Calculated properties

* Mn2Fe3Ni3 (space group R-3m): PBEsol (remark: doubtful) calculated band gap 0.00 eV
* DyCuSn intermetallic (space group P6_3mc): HSE06 calculated band gap 0.00 eV
* Pb2MnWO6 (space group Pnma): HSE06 calculated band gap 3.07 eV
* CuSrTeF (space group P4/nmm): HSE06 calculated band gap 2.56 eV
* Ba2GeSb4S10 (space group P4_2/mbc): an optimally tuned hybrid with spin-orbit coupling calculated band gap 2.10 eV
* MgY2Ga2 intermetallic (space group P4/mbm), (100) facet, thickness t = 3.7 Å: LDA calculated band gap 0.00 eV
* NiV2P3O12 (space group P-1): HSE06 calculated band gap 1.40 eV
* Ir4Zn2InSn intermetallic (space group P4/mmm): r2SCAN calculated band gap 0.00 eV
* Rb2Cr2SnSe6 (space group C2/m): HSE06 calculated band gap 1.74 eV
* CuSbS3 (space group R-3): an optimally tuned hybrid with spin-orbit coupling calculated band gap 0.78 eV
* ScBa2SbO6 (space group Fm-3m), +2.25% biaxial strain parallel to (001): r2SCANh+SOC calculated band gap 4.79 eV; vs experimental value: unstrained ScBa2SbO6 (Fm-3m): band gap = 4.2 eV (powder, diffuse reflectance)
* Al5SbAs4 (space group Immm): HSE06 calculated band gap 0.00 eV
* Sr2CuTeO6 (space group I4/m): r2SCAN+U calculated band gap 2.07 eV
* SnO2 (space group P3121): G0W0 with spin-orbit coupling calculated band gap 4.59 eV; vs experimental value: SnO2 (P42/mnm): band gap = 3.6 eV (n-type)
* magnesium potassium zinc hydride (MgK2ZnH6) (space group Fm-3m): LDA (remark: doubtful: the gap is so narrow that the bands may be crossed or inverted) calculated band gap 0.03 eV
* C18H22CuN4O6 (space group P-1): HSE06 calculated band gap 4.02 eV
* Al8SiCN4S2 (space group Amm2): HSE06 calculated band gap 0.00 eV
* iridium zinc boride (Ir3ZnB2) (space group Pmma): r2SCAN calculated band gap 0.00 eV
* Y4ScAu5 intermetallic (space group P4/mmm): r2SCAN calculated band gap 0.00 eV
* K2SrMnV2O8 (space group P-3m1): PBEsol+DMFT calculated band gap 3.00 eV
* sodium lithium bromide (Na2LiBr3) (space group C2/m): HSE06 calculated band gap 5.66 eV
* thallium chromium hafnium sulfide (Tl2CrHf2S6) (space group C2/m): HSE06 calculated band gap 1.20 eV
* niobium vanadium carbide (NbV2C) (space group Cmcm): AM05 calculated band gap 0.00 eV
* InZn2PN4 (space group I-4): HSE06 calculated band gap 2.80 eV